cubic TaCdBa₂O₆ [Fm3̄m, No. 225]
functional: r2SCAN+rVV10
crystal density: 7.59 g/cm³
decomposition energy (negative if stable): 79 meV per atom
cohesive energy: 5.85 eV per atom
density of states at the Fermi level: 0.41 per eV per atom

tetragonal Ga₂Te₅ [I4/m, No. 87], -1.2% biaxial strain in the (001) plane
functional: r2SCAN
lattice constant a: 8.045 Å
lattice parameter c: 6.945 Å
crystal density: 5.744 g/cm³
average nearest-neighbor distance: 2.706 Å
shortest bond length from Ga to its first coordination sphere: 2.651 Å
d_max from Ga to its first coordination shell: 2.651 Å
observed: unstrained Ga2Te5 (I4/m): a = 7.913, c = 6.848 Å (X-ray diffraction); unstrained Ga2Te5 (tetragonal, I4/m): density 5.85 g/cm³ (single crystal, directly measured density)

C(100) [Fd3̄m]/IrP₃(100) [Im3̄] stack
functional: r2SCAN+rVV10
work of separation W_sep: 3.13 J/m^2
d_min (film–substrate): 1.76 Å
interface dipole Δ: -0.252 eV

Cu2HgSiTe2S2 [C2], Hg vacancy
functional: r2SCAN with HSE06 band edges
remark: further charges may be stable
transition level ε(1-/2-) measured from the VBM: 0.20 eV
transition level ε(1-/2-) measured down from the CBM: 0.82 eV

SrCaNF [R3m], Li on Ca's site
functional: r2SCAN with HSE06 band edges
remark: further charges may be stable
number of unpaired electrons in the 0 charge state: 1
number of unpaired electrons in the -1 charge state: 0.00

tetragonal PtFe₄Ti₅ [P4/mmm, No. 123]
functional: r2SCAN
Curie temperature (Tc): 1070 K
magnetic ordering temperature in the mean-field approximation: 1350 K
T_CW: 1300 K

monoclinic C₇H₄AgBrO₃ [P2₁/c, No. 14]
functional: r2SCAN
bandgap (r2SCAN, SOC not included): 2.73 eV

orthorhombic Sn₆Ag₆Ba [Immm, No. 71]
functional: r2SCAN
volume: 23.0 Å3/atom

trigonal Ta₂Zn₄O₉ [P3̄c1, No. 165], start: r²SCAN
functional: G0W0@r2SCAN
min. E_g^dir (G0W0, r2SCAN start): 5.34 eV
minimum direct gap minus fundamental gap from G0W0 on top of r2SCAN: 0.11 eV

orthorhombic Ga₆Fe₆Y [Immm, No. 71]
functional: r2SCAN
phonon free energy at 50 K: 34 meV per atom
phonon free energy at 100 K: 32 meV per atom
phonon free energy at 200 K: 16 meV per atom
phonon free energy at 298 K: -11 meV per atom
phonon free energy at 600 K: -135 meV per atom
phonon free energy at 1000 K: -358 meV per atom

Tl2(OH)Cl [P21/m]
functional: r2SCAN+rVV10 shifted to the HSE06 gap
E_onset (direct absorption, α = 1/μm): 2.95 eV
calculated E_onset − E_g: 0.23 eV
E_onset (direct absorption, α = 10/μm): 3.36 eV
direct-transition absorption coefficient α(589 nm): 0.00 per μm
limiting efficiency of a 0.5-micrometre-thick solar cell based on the direct absorption spectrum: 4.7 %

Li2HgAlF8 [Cmmm]
functional: r2SCAN with spin–orbit coupling
m_orb(Hg) for M ∥ a: 0.031 μ_B
local orbital moment on Hg for spin quantisation along the c axis: 0.125 μ_B

monoclinic NbTlO₄ [P2/c, No. 13]
functional: HSE06
calculated direct band gap: 3.68 eV
calculated E_g (with SOC): 3.56 eV
calculated direct band gap with SOC: 3.68 eV

orthorhombic SmTe₃ [Cmcm, No. 63], samarium–tellurium anti-site defect pair, charge: 0
functional: r2SCAN+rVV10
site-exchange energy for two neighboring atoms: 1.92 eV

rhombohedral RhAg₂KCl₆ [R3̄, No. 148]
functional: r2SCAN+rVV10
distance to the convex hull: 39 meV per atom
cohesive energy: 3.17 eV per atom
crystal density: 3.66 g/cm³

hexagonal GaPtTh [P6̄2m, No. 189]
functional: r2SCAN
stiffness coefficient c11: 180 GPa
stiffness coefficient c12: 75.3 GPa
stiffness coefficient c13: 116 GPa
stiffness coefficient c33: 216 GPa
stiffness coefficient c44: 54.7 GPa